Formula & Space group & System & Functional & Remark & Result & experiment \\
\hline
Mg2Pb & Fm-3m & - & DFT (PBEsol) & - & average DOS within approximately ±0.4 eV of the Fermi level 0.130 states/eV per atom; shear modulus (VRH average) 23.99 GPa; isotropic Young's modulus in the Voigt–Reuss–Hill (VRH) scheme 59.72 GPa; C11 66.37 GPa; C12 25.31 GPa; C44 26.61 GPa & shear modulus = 28.4 GPa (Voigt average from measured stiffnesses), Young's modulus = 68.2 GPa, C11 = 71.7 GPa, C12 = 22.1 GPa, C44 = 30.9 GPa \\
BaPt5Ge3 & Cmcm & - & r2SCAN meta-GGA & - & volume 18.9 Å^3/atom & - \\
TaIr$_{2}$Al & P4/mmm & - & DFT (PBEsol) & - & compression modulus 273 GPa & - \\
Ag & Fm-3m & +0.75% biaxial strain in the (001) plane & DFT (PBEsol) & - & computed band gap 0.00 eV & unstrained Ag (Fm-3m): band gap = 0 eV (a metal, no gap) \\
ThIrC$_{6}$ & P6/mmm & - & r2SCAN+rVV10 & - & formation energy ΔE$_{cp}$ relative to the most competing phases 78 meV atom⁻¹; cohesive energy E$_{c}$ 7.71 eV per atom; DOS(E$_{F}$) 0.35 per eV per atom & - \\
CaMg2Sb2 & P-3m1 & - & PET-OMAD-S (machine-learned potential) & without LO-TO splitting & maximum zone-center phonon frequency (no LO-TO splitting) 240 cm^-1 & - \\
AlBP$_{2}$ & P3m1 & +3% uniaxial strain along [1-100] & r2SCAN meta-GGA & - & strain energy E$_{s}$ 8.084 meV atom⁻¹; σ (uniaxial, tension positive) 5.330 GPa & - \\
ThSi2-type barium digermanide & - & - & r2SCAN meta-GGA & - & volume 28.2 Å^3/atom & volume = 27.76 Å³/atom (diffraction) \\
LiTe$_{2}$O$_{4}$Cl & P4/mmm & - & G0W0 from r2SCAN & - & computed G₀W₀ quasiparticle band gap 1.61 eV & - \\
MoMnPt$_{2}$ & P4/mmm & - & r2SCAN meta-GGA & - & site magnetic moment (max.) 4.01 μB; saturation magnetisation μ_0M_s 0.00 T; magnitude of the spin polarisation P at the Fermi energy 0.0 %; energy by which FM order is favored over the best competing order -77 meV per magnetic atom & - \\
InTiNbO$_{6}$ & P4$_{2}$nm & - & HSE06 hybrid DFT & - & volume 11.5 Å^3/atom & - \\
Li2AgBi & Fm-3m & - & r2SCAN, from the optical spectrum & - & conduction-electron plasma energy 4.60 eV & - \\
AgPbF$_{4}$ & I4/mcm & - & r2SCAN meta-GGA & - & site magnetic moment (max.) 0.56 μB; saturation magnetisation μ_0M_s 0.00 T; energy by which FM order is favored over the best competing order -4 meV per magnetic atom & - \\
zinc-blende GaN & F-43m & - & GFN1-xTB (tight binding) & - & energy difference ΔE with respect to the wurtzite phase -10.86 meV atom⁻¹ & - \\
EuRhGa$_{2}$ & Cmcm & - & r2SCAN meta-GGA & - & ρ 8.27 g/cm^3; cohesive energy E$_{c}$ 4.03 eV per atom; DOS(E$_{F}$) 0.75 per eV per atom & - \\
LaCrO4Cl & C2/m & - & r2SCAN meta-GGA & - & ρ 3.79 g/cm^3; formation energy ΔE$_{cp}$ relative to the most competing phases -21 meV atom⁻¹; cohesive energy E$_{c}$ 5.44 eV per atom & - \\